{"formula": "Co2HfSiC", "sg": "Cmcm, no. 63", "xc": "r2SCAN", "Drude plasma energy ħΩ_p [eV]": 1.80, "rms band velocity at the Fermi level [×10⁵ m/s]": 2.16, "electrical resistivity times electron MFP [×10⁻¹⁶ Ω m²]": 35.5, "minimum unscreened plasma frequency [eV]": 1.49, "maximum Drude plasma frequency [eV]": 2.00, "resistivity scaling figure of merit ρλ for the best axis [×10⁻¹⁶ Ω m²]": 29.3}
{"formula": "SrCrMnP2", "sg": "I-4m2", "xc": "r2SCAN", "Drude plasma energy ħΩ_p [eV]": 2.14, "rms band velocity at the Fermi level [×10⁵ m/s]": 3.75, "electrical resistivity times electron MFP [×10⁻¹⁶ Ω m²]": 40.5, "minimum unscreened plasma frequency [eV]": 0.75, "maximum Drude plasma frequency [eV]": 2.56, "resistivity scaling figure of merit ρλ for the best axis [×10⁻¹⁶ Ω m²]": 28.3}
{"formula": "BaZn2Sn2", "sg": "P4/nmm", "xc": "r2SCAN", "Drude plasma energy ħΩ_p [eV]": 4.67, "rms band velocity at the Fermi level [×10⁵ m/s]": 9.58, "electrical resistivity times electron MFP [×10⁻¹⁶ Ω m²]": 24.1, "minimum unscreened plasma frequency [eV]": 1.92, "maximum Drude plasma frequency [eV]": 5.56, "resistivity scaling figure of merit ρλ for the best axis [×10⁻¹⁶ Ω m²]": 17.8}
{"formula": "In5RhMg2", "sg": "Cmcm, no. 63", "xc": "r2SCAN", "Drude plasma energy ħΩ_p [eV]": 5.04, "rms band velocity at the Fermi level [×10⁵ m/s]": 7.76, "electrical resistivity times electron MFP [×10⁻¹⁶ Ω m²]": 16.4, "minimum unscreened plasma frequency [eV]": 4.04, "maximum Drude plasma frequency [eV]": 6.43, "resistivity scaling figure of merit ρλ for the best axis [×10⁻¹⁶ Ω m²]": 11.0}
{"formula": "Al2Zr9Sc", "sg": "P4/mmm, no. 123", "xc": "r2SCAN", "Drude plasma energy ħΩ_p [eV]": 2.60, "rms band velocity at the Fermi level [×10⁵ m/s]": 2.29, "electrical resistivity times electron MFP [×10⁻¹⁶ Ω m²]": 18.7, "minimum unscreened plasma frequency [eV]": 2.17, "maximum Drude plasma frequency [eV]": 2.79, "resistivity scaling figure of merit ρλ for the best axis [×10⁻¹⁶ Ω m²]": 16.1}
{"formula": "Ti4Ge2CN", "sg": "P-3m1, no. 164", "xc": "r2SCAN", "Drude plasma energy ħΩ_p [eV]": 4.76, "rms band velocity at the Fermi level [×10⁵ m/s]": 5.39, "electrical resistivity times electron MFP [×10⁻¹⁶ Ω m²]": 12.4, "minimum unscreened plasma frequency [eV]": 3.43, "maximum Drude plasma frequency [eV]": 5.30, "resistivity scaling figure of merit ρλ for the best axis [×10⁻¹⁶ Ω m²]": 10.1}
{"formula": "Cu3SiSe2S2", "sg": "C2, no. 5", "xc": "r2SCAN", "Drude plasma energy ħΩ_p [eV]": 2.58, "rms band velocity at the Fermi level [×10⁵ m/s]": 2.48, "electrical resistivity times electron MFP [×10⁻¹⁶ Ω m²]": 20.2, "minimum unscreened plasma frequency [eV]": 2.49, "maximum Drude plasma frequency [eV]": 2.65, "resistivity scaling figure of merit ρλ for the best axis [×10⁻¹⁶ Ω m²]": 18.5}
{"formula": "Tc2O5", "sg": "C2/c, no. 15", "xc": "r2SCAN", "Drude plasma energy ħΩ_p [eV]": 1.99, "rms band velocity at the Fermi level [×10⁵ m/s]": 1.84, "electrical resistivity times electron MFP [×10⁻¹⁶ Ω m²]": 26.2, "minimum unscreened plasma frequency [eV]": 1.21, "maximum Drude plasma frequency [eV]": 2.62, "resistivity scaling figure of merit ρλ for the best axis [×10⁻¹⁶ Ω m²]": 16.9}
{"formula": "AlNb14Ta", "sg": "P4/mmm, no. 123", "xc": "r2SCAN", "Drude plasma energy ħΩ_p [eV]": 5.67, "rms band velocity at the Fermi level [×10⁵ m/s]": 4.32, "electrical resistivity times electron MFP [×10⁻¹⁶ Ω m²]": 6.97, "minimum unscreened plasma frequency [eV]": 5.64, "maximum Drude plasma frequency [eV]": 5.73, "resistivity scaling figure of merit ρλ for the best axis [×10⁻¹⁶ Ω m²]": 6.80}
{"formula": "Co2YB2", "sg": "C2/c, no. 15", "xc": "r2SCAN", "Drude plasma energy ħΩ_p [eV]": 1.02, "rms band velocity at the Fermi level [×10⁵ m/s]": 1.52, "electrical resistivity times electron MFP [×10⁻¹⁶ Ω m²]": 78.2, "minimum unscreened plasma frequency [eV]": 0.76, "maximum Drude plasma frequency [eV]": 1.20, "resistivity scaling figure of merit ρλ for the best axis [×10⁻¹⁶ Ω m²]": 57.6}
{"formula": "SnYb", "sg": "P4/mmm, no. 123", "xc": "r2SCAN", "Drude plasma energy ħΩ_p [eV]": 4.72, "rms band velocity at the Fermi level [×10⁵ m/s]": 6.06, "electrical resistivity times electron MFP [×10⁻¹⁶ Ω m²]": 14.1, "minimum unscreened plasma frequency [eV]": 3.10, "maximum Drude plasma frequency [eV]": 5.35, "resistivity scaling figure of merit ρλ for the best axis [×10⁻¹⁶ Ω m²]": 11.4}
{"formula": "SnIn6Mg2", "sg": "P-1, no. 2", "xc": "r2SCAN", "Drude plasma energy ħΩ_p [eV]": 6.29, "rms band velocity at the Fermi level [×10⁵ m/s]": 9.87, "electrical resistivity times electron MFP [×10⁻¹⁶ Ω m²]": 13.2, "minimum unscreened plasma frequency [eV]": 5.75, "maximum Drude plasma frequency [eV]": 7.04, "resistivity scaling figure of merit ρλ for the best axis [×10⁻¹⁶ Ω m²]": 11.1}
{"formula": "Sn4Ga3PdSr2", "sg": "P-4m2, no. 115", "xc": "r2SCAN", "Drude plasma energy ħΩ_p [eV]": 4.38, "rms band velocity at the Fermi level [×10⁵ m/s]": 6.92, "electrical resistivity times electron MFP [×10⁻¹⁶ Ω m²]": 21.0, "minimum unscreened plasma frequency [eV]": 1.55, "maximum Drude plasma frequency [eV]": 5.25, "resistivity scaling figure of merit ρλ for the best axis [×10⁻¹⁶ Ω m²]": 15.2}
{"formula": "IrSc2Si", "sg": "Amm2, no. 38", "xc": "r2SCAN", "Drude plasma energy ħΩ_p [eV]": 3.79, "rms band velocity at the Fermi level [×10⁵ m/s]": 4.22, "electrical resistivity times electron MFP [×10⁻¹⁶ Ω m²]": 15.4, "minimum unscreened plasma frequency [eV]": 2.39, "maximum Drude plasma frequency [eV]": 4.47, "resistivity scaling figure of merit ρλ for the best axis [×10⁻¹⁶ Ω m²]": 11.5}
{"formula": "Fe17Th2", "sg": "R-3m, no. 166", "xc": "r2SCAN", "Drude plasma energy ħΩ_p [eV]": 3.02, "rms band velocity at the Fermi level [×10⁵ m/s]": 2.86, "electrical resistivity times electron MFP [×10⁻¹⁶ Ω m²]": 20.0, "minimum unscreened plasma frequency [eV]": 2.92, "maximum Drude plasma frequency [eV]": 3.07, "resistivity scaling figure of merit ρλ for the best axis [×10⁻¹⁶ Ω m²]": 18.7}
{"formula": "YPd6Cu6", "sg": "Immm", "xc": "r2SCAN", "Drude plasma energy ħΩ_p [eV]": 4.38, "rms band velocity at the Fermi level [×10⁵ m/s]": 5.74, "electrical resistivity times electron MFP [×10⁻¹⁶ Ω m²]": 16.1, "minimum unscreened plasma frequency [eV]": 4.04, "maximum Drude plasma frequency [eV]": 4.67, "resistivity scaling figure of merit ρλ for the best axis [×10⁻¹⁶ Ω m²]": 14.0}
{"formula": "Al3Pd2U", "sg": "P6/mmm, no. 191", "xc": "r2SCAN", "Drude plasma energy ħΩ_p [eV]": 3.82, "rms band velocity at the Fermi level [×10⁵ m/s]": 5.88, "electrical resistivity times electron MFP [×10⁻¹⁶ Ω m²]": 20.7, "minimum unscreened plasma frequency [eV]": 3.42, "maximum Drude plasma frequency [eV]": 4.52, "resistivity scaling figure of merit ρλ for the best axis [×10⁻¹⁶ Ω m²]": 17.0, "experimental value": "plasma energy 5.46 eV (Optical reflectivity)"}
{"formula": "Au3PdCa2", "sg": "Pmm2, no. 25", "xc": "r2SCAN", "Drude plasma energy ħΩ_p [eV]": 4.99, "rms band velocity at the Fermi level [×10⁵ m/s]": 8.29, "electrical resistivity times electron MFP [×10⁻¹⁶ Ω m²]": 17.0, "minimum unscreened plasma frequency [eV]": 4.38, "maximum Drude plasma frequency [eV]": 5.48, "resistivity scaling figure of merit ρλ for the best axis [×10⁻¹⁶ Ω m²]": 13.7}
{"formula": "GaRhRuV", "sg": "P4mm, no. 99", "xc": "r2SCAN", "Drude plasma energy ħΩ_p [eV]": 3.27, "rms band velocity at the Fermi level [×10⁵ m/s]": 2.99, "electrical resistivity times electron MFP [×10⁻¹⁶ Ω m²]": 15.9, "minimum unscreened plasma frequency [eV]": 1.82, "maximum Drude plasma frequency [eV]": 3.79, "resistivity scaling figure of merit ρλ for the best axis [×10⁻¹⁶ Ω m²]": 11.7}
{"formula": "ordered Mg1.5Zn3.5Cu", "sg": "R-3m, no. 166", "xc": "r2SCAN", "Drude plasma energy ħΩ_p [eV]": 5.38, "rms band velocity at the Fermi level [×10⁵ m/s]": 9.45, "electrical resistivity times electron MFP [×10⁻¹⁶ Ω m²]": 17.1, "minimum unscreened plasma frequency [eV]": 5.06, "maximum Drude plasma frequency [eV]": 5.97, "resistivity scaling figure of merit ρλ for the best axis [×10⁻¹⁶ Ω m²]": 14.5}
{"formula": "BiCuHf3", "sg": "C2/m, no. 12", "xc": "r2SCAN", "Drude plasma energy ħΩ_p [eV]": 2.64, "rms band velocity at the Fermi level [×10⁵ m/s]": 2.72, "electrical resistivity times electron MFP [×10⁻¹⁶ Ω m²]": 20.5, "minimum unscreened plasma frequency [eV]": 1.70, "maximum Drude plasma frequency [eV]": 3.59, "resistivity scaling figure of merit ρλ for the best axis [×10⁻¹⁶ Ω m²]": 11.4}
{"formula": "SnCoRh2", "sg": "I4/mmm, no. 139", "xc": "r2SCAN", "Drude plasma energy ħΩ_p [eV]": 4.65, "rms band velocity at the Fermi level [×10⁵ m/s]": 6.00, "electrical resistivity times electron MFP [×10⁻¹⁶ Ω m²]": 16.4, "minimum unscreened plasma frequency [eV]": 4.02, "maximum Drude plasma frequency [eV]": 5.70, "resistivity scaling figure of merit ρλ for the best axis [×10⁻¹⁶ Ω m²]": 9.30}
{"formula": "TiCo3Zn2", "sg": "Cmmm", "xc": "r2SCAN", "Drude plasma energy ħΩ_p [eV]": 2.21, "rms band velocity at the Fermi level [×10⁵ m/s]": 2.99, "electrical resistivity times electron MFP [×10⁻¹⁶ Ω m²]": 32.8, "minimum unscreened plasma frequency [eV]": 1.31, "maximum Drude plasma frequency [eV]": 2.77, "resistivity scaling figure of merit ρλ for the best axis [×10⁻¹⁶ Ω m²]": 22.2}
{"formula": "IrCa2Ge2", "sg": "C2/m, no. 12", "xc": "r2SCAN", "Drude plasma energy ħΩ_p [eV]": 2.84, "rms band velocity at the Fermi level [×10⁵ m/s]": 4.30, "electrical resistivity times electron MFP [×10⁻¹⁶ Ω m²]": 27.7, "minimum unscreened plasma frequency [eV]": 1.87, "maximum Drude plasma frequency [eV]": 3.84, "resistivity scaling figure of merit ρλ for the best axis [×10⁻¹⁶ Ω m²]": 15.5}